crystal	space group	system	method	remark	result	experimental value
triclinic Ba2CaReO6	P-1	-	r2SCAN meta-GGA	-	V/N 14.7 Å³ per atom	Ba2CaReO6 (Fm-3m): volume = 14.66 Å³/atom (diffraction)
rhombohedral Sr2AuP	R3m	-	r²SCAN+rVV10	-	basal-plane hole effective mass 4.0 m_e; effective hole mass along the crystallographic c axis 12 m_e	-
monoclinic V6W3Ru	P2_1/m	-	r2SCAN meta-GGA	-	ħω_p 5.00 eV; r.m.s. Fermi speed 4.78 ×10⁵ m/s; product of resistivity and mean free path 10.3 ×10⁻¹⁶ Ω m²; lowest free-carrier plasma energy 4.79 eV; largest intraband plasma frequency 5.32 eV; figure of merit ρλ along the optimal transport axis 9.21 ×10⁻¹⁶ Ω m²	-
rhombohedral Rb4TlH5	R-3m	-	PBEsol+D3	doubtful: it includes the strain energy of another functional's geometry	heat of formation -0.18 eV atom⁻¹	-
tetragonal AgAu7In2Sn2	I4/mmm	-	r2SCAN meta-GGA	-	N(E_F) with SOC 0.34 per eV per atom	-
Rb2Bi2(SeO3)3F2	Cm	interstitial H	HSE06 hybrid DFT	-	(+/-) charge transition level above the VBM 3.06 eV; (+/-) charge transition level below the CBM 1.46 eV	-
orthorhombic BaCuScS3	Cmcm	-	r2SCAN meta-GGA	-	magnitude of e²qQ/h at the Cu site 4.38 MHz; highest zero-field quadrupole resonance frequency of the Cu nuclei 2.24 MHz; V_zz(Sc) 0.92 ×10²¹ V/m²; quadrupole asymmetry parameter for scandium 0.28; magnitude of e²qQ/h at the Sc site 4.90 MHz; highest zero-field quadrupole resonance frequency of the Sc nuclei 1.04 MHz	-
monoclinic ordered Al0.25In0.75Br3	C2	(100)-plane biaxial strain: +2.4%, cell clamped out of plane	rev-vdW-DF2	-	computed energy gap 2.23 eV	-
tetragonal Ti2CuIn	P4/mmm	-	r2SCAN meta-GGA	-	magnitude of e²qQ/h at the Cu site 23.0 MHz; highest zero-field quadrupole resonance frequency of the Cu nuclei 11.5 MHz; V_zz(In) -12.5 ×10²¹ V/m²; quadrupole asymmetry parameter for indium 0.00; magnitude of e²qQ/h at the In site 234 MHz; highest zero-field quadrupole resonance frequency of the In nuclei 39.0 MHz	-
hexagonal YSeF(11-20)	P6_3/mmc	7.9 Å thin film	vdW-DF2	-	CBM depth below vacuum 3.69 eV	-
tungstenite (WS2)	P6_3/mmc	-	rVV10	-	minimum optical phonon frequency ω_min at the Γ point (imaginary modes negative) 23.97 1/cm	-
Cu5Si2Te7	C2	-	r²SCAN+rVV10	-	V/N 25.4 Å³ per atom	-